First-principles data

Sb3Te2Se2 [C2/m]
functional: r2SCAN+rVV10
net magnetic moment μ: 0.00 μ_B/atom

L21 MnNi2Al
functional: r2SCAN
net magnetic moment μ: 1.21 μ_B/atom

La2FePtSi4 [Amm2]
functional: r2SCAN
net magnetic moment μ: 0.00 μ_B/atom

layered perovskite BaLa2In2O7
functional: HSE06
net magnetic moment μ: 0.00 μ_B/atom

Mn2Ge [P63/mmc]
functional: MS1
net magnetic moment μ: 2.03 μ_B/atom

Mn2GeS4 [I-42m], on the lattice of Mn2GeSe4
functional: LDA
net magnetic moment μ: 0.00 μ_B/atom

AuAlWO6 [P1]
functional: r2SCAN
net magnetic moment μ: 0.00 μ_B/atom

MnSn2 (manganese distannide) [I4/mcm]
functional: PBEsol
net magnetic moment μ: 0.68 μ_B/atom

MgCrN2 [R-3m]
functional: PBEsol
net magnetic moment μ: 0.00 μ_B/atom

Na3V5O12 [Ia-3d]
functional: r2SCAN+U
net magnetic moment μ: 0.20 μ_B/atom

Sn4V16O47Se [P1]
functional: r2SCAN
net magnetic moment μ: 0.00 μ_B/atom

MnFe2PtNi2 [P4mm], +2% biaxial strain in (001), no Poisson relaxation
functional: PBEsol
remark: doubtful
net magnetic moment μ: 0.00 μ_B/atom

CuP4O11 [P-1]
functional: r2SCAN
net magnetic moment μ: 0.06 μ_B/atom

MgAlO(BO3) [C2/m]
functional: r2SCAN
net magnetic moment μ: 0.00 μ_B/atom

Mn2Hg2STe3 [R3m]
functional: LDA
net magnetic moment μ: 1.21 μ_B/atom

CaCrIrGe2 [I-4m2]
functional: BLYP
net magnetic moment μ: 0.49 μ_B/atom

NiAu2Ga4Ge2 [P-3m1]
functional: PBEsol
net magnetic moment μ: 0.00 μ_B/atom

Zn3Se2S [Cmc2_1]
functional: HSE06+D3
net magnetic moment μ: 0.00 μ_B/atom

KCaBO3 [C2/c]
functional: r2SCAN
net magnetic moment μ: 0.00 μ_B/atom

half-Heusler NiMnSb, +2.25% biaxial strain in (001), no Poisson relaxation
functional: LDA
net magnetic moment μ: 1.33 μ_B/atom
observed: unstrained NiMnSb (F-43m): saturation moment per atom 1.283 μB

CsIn2NpBr6 [R3]
functional: r2SCAN+rVV10
net magnetic moment μ: 0.40 μ_B/atom

Hf2Nb9Tc [C2/m]
functional: r2SCAN
net magnetic moment μ: 0.00 μ_B/atom

MgAg2MoSe4 [I-4]
functional: PBEsol
remark: not the ground state
net magnetic moment μ: 0.24 μ_B/atom

layered hexagonal MgMoN2
functional: r2SCAN
net magnetic moment μ: 0.00 μ_B/atom